compound	symmetry	system	experiment	theory	result
orthorhombic PdS2	-	-	-	r2SCAN+rVV10	bulk over shear modulus 1.98; longitudinal sound speed 4.24 km/s; transverse sound speed 2.33 km/s; mean sound speed 2.60 km/s; Debye temperature 289 K; minimum lattice thermal conductivity 0.69 W/(m K)
double perovskite Ba2ZnReO6	-	-	saturation moment per atom 0.024 μB (powder, 2 K, SQUID magnetometry)	r2SCAN with spin–orbit coupling	magnetic anisotropy constant -14.3 MJ/m³; magnetic anisotropy energy -12 meV per magnetic atom; spin magnetisation 0.09 T
GeSbS	#12	-	-	r2SCAN+rVV10	elastic constant (C44) 4.9 GPa; elastic constant (C55) 15.9 GPa; elastic constant (C66) 1.8 GPa; elastic constant (C15) -1.9 GPa; elastic constant (C25) -0.6 GPa; elastic constant (C35) -6.4 GPa
CrAlSb2	#44	-	-	HSE06+D3	density 6.39 g/cm³; energy above competing phases 141 meV/atom
Ba2PbPuO6	Fm-3m	-	-	r2SCAN+U	mean Bader charge (Ba) 1.60 e; mean Bader charge (Pb) 2.13 e; mean Bader charge (Pu) 2.41 e; mean Bader charge (O) -1.29 e
K2Mn3O7	#2	-	-	r2SCAN+U	mean field temperature 41 K; Curie Weiss temperature 41 K
Amm2 BaTiO3(100) deposited on Fd-3m MgAl2O4(100)	-	-	-	r2SCAN+rVV10	shortest distance across 1.77 Å
I4/mmm K2MgH4(001) deposited on Fm-3m CsH(100)	-	-	-	r2SCAN+rVV10	work of separation 0.16 J/m²; shortest distance across 3.01 Å; interface dipole 0.31 eV
ZnSiAs2	#160	at 6 GPa	-	PET-OMat-S (machine-learned potential)	volume 21 Å³/atom
Tl3UTe4	#13	-	-	r2SCAN+rVV10	energy above hull 39 meV/atom; cohesive energy 3.44 eV/atom; density 7.87 g/cm³; formation energy with spin-orbit coupling -0.528 eV/atom
Sr2ZrMoO6	#14	-	-	r2SCAN+U	shear modulus 80.9 GPa; Young's modulus 209 GPa; Poisson ratio 0.29; density 5.68 g/cm³; hydrostatic bulk modulus 167 GPa; universal anisotropy index 0.23
orthorhombic perovskite SrHfO3	#62	-	-	HSE	complexity factor of the electrons in HSE06 1.2; electron mass in HSE06, in the lightest direction 0.55 mₑ; electron mass in HSE06, in the heaviest direction 0.81 mₑ; least vertical distance from the electrons' band to the next, near its edge, in HSE06 0.03 eV; assured complexity factor of the electrons in HSE06 1.2; assured density-of-states mass of the electrons in HSE06 0.77 mₑ
LaYBi	#63	-	-	r2SCAN+rVV10	calculated band gap 0.0 eV
BaYNO	Pca21	-	-	HISS	calculated band gap 3.3 eV
FePd6Cu2	#12	-	-	r²SCAN	plasma frequency 4.22 eV; rms Fermi velocity 4.61 ×10⁵ m/s; resistivity times mean free path 16.2 ×10⁻¹⁶ Ω m²; lowest plasma frequency 3.94 eV; highest plasma frequency 4.69 eV; resistivity times mean free path along best axis 14.8 ×10⁻¹⁶ Ω m²
Ta3VW4	P4/mmm	-	-	r²SCAN	elastic constant (C11) 371 GPa; elastic constant (C12) 196 GPa; elastic constant (C13) 200 GPa; elastic constant (C33) 373 GPa; elastic constant (C44) 51.9 GPa; elastic constant (C66) 60.3 GPa